DFT results

alpha-Ce3Al / revPBE / V/N: 26.7 Å³/atom; vs experiment: volume 29.27 Å³/atom (diffraction)
La2Rh3Ge (space group R-3m, no. 166) / PBEsol / V/N: 18.4 Å³/atom
NiAuF6 (space group C2/c, no. 15) / r²SCAN+U / V/N: 12.2 Å³/atom
HfCo3Si2 (space group C2/m, no. 12) / r2SCAN / V/N: 12.6 Å³/atom
Mg2CuGaS4 (space group I-42m, no. 121) / PBEsol / V/N: 20.3 Å³/atom
CoMnO4 (space group P2/m) / r²SCAN+U+rVV10 / V/N: 10.2 Å³/atom
Zr3Ti2Al3 (space group P63/mcm, no. 193) / r2SCAN / V/N: 19.2 Å³/atom
Hf3Nb3Ru4Ir2 (space group P4/mmm, no. 123) / PBEsol / V/N: 16.2 Å³/atom
LiSeSbS (space group Pm, no. 6) / PBEsol / V/N: 22.0 Å³/atom
TlF (space group P4/nmm, no. 129), external pressure of 0.5 GPa / LDA / V/N: 18.6 Å³/atom; vs experiment: TlF (P4/nmm) at ambient pressure: volume 21.91 Å³/atom (diffraction)
Sc3TiC2Se2 (space group P3m1, no. 156) / r2SCAN / V/N: 15.5 Å³/atom
LaInOSe2 (space group Aem2) / MACE-MPA-0 (machine-learned potential) / V/N: 23.3 Å³/atom
tetragonal BiOBr (space group P4/nmm, no. 129) / PBE / V/N: 24.6 Å³/atom; vs experiment: volume 20.64 Å³/atom (diffraction)
YVSi (space group P4/nmm, no. 129) / r2SCAN / V/N: 19.0 Å³/atom
alpha-AgGaO2 (space group R-3m), -2% biaxial strain in the (0001) plane / PBEsol / V/N: 11.6 Å³/atom; vs experiment: unstrained AgGaO2 (Pna21): volume 13.59 Å³/atom (293 K, diffraction)
GdRe4Si2 (space group Pnnm, no. 58) / r2SCAN / V/N: 16.1 Å³/atom
GeSb4Se4 (space group P-3m1) / r²SCAN+rVV10 / V/N: 27.2 Å³/atom
Rh2Cu3 (space group R-3m), +1% biaxial strain in the (0001) plane / PET-MAD-S 1.6 (machine-learned potential) / V/N: 12.8 Å³/atom
Ti2SnP (space group P63/mmc) / AM05 / V/N: 17.5 Å³/atom
La6Ge2BiSe3 (space group C2/m, no. 12) / r²SCAN+rVV10 / V/N: 30.6 Å³/atom
TiAuAl (space group P-6m2, no. 187) / BEEF-vdW / V/N: 16.9 Å³/atom
Fr2Ag2SeS (space group P21/m, no. 11) / r²SCAN+rVV10 / V/N: 40.8 Å³/atom
Pb4Cu4TeSSe4 (space group P-1, no. 2) / r2SCAN / V/N: 23.8 Å³/atom
ordered Sn0.5Ge0.25Si0.25 (space group Pmm2, no. 25) / PBEsol / V/N: 27.7 Å³/atom
Pt3Al5 (space group Cmmm) / r2SCAN / V/N: 14.6 Å³/atom
K2AgCuBr5 (space group Cmc21, no. 36) / r²SCAN+U+rVV10 / V/N: 28.4 Å³/atom
RhAuGa3 (space group C2/m, no. 12) / PET-MAD-S 1.6 (machine-learned potential) (remark: doubtful) / V/N: 16.6 Å³/atom
Cu2ZnSnS4 (space group P-42m, no. 111) / r2SCAN / V/N: 19.8 Å³/atom; vs experiment: Cu2ZnSnS4 (I-4): volume 20.02 Å³/atom (293 K, diffraction)
Cs2Rb2AuI3 (space group Cmmm, no. 65) / r2SCAN / V/N: 52.6 Å³/atom
nickelphosphide (Ni3P) / r²SCAN0 / V/N: 10.6 Å³/atom; vs experiment: volume 10.98 Å³/atom (diffraction)
Hf2WMn3 (space group R-3m, no. 166) / r2SCAN / V/N: 15.5 Å³/atom
ordered Si0.5Ge0.25Sn0.25 (space group R3m, no. 160), external pressure of 4 GPa / GFN1-xTB (tight binding) / V/N: 23.4 Å³/atom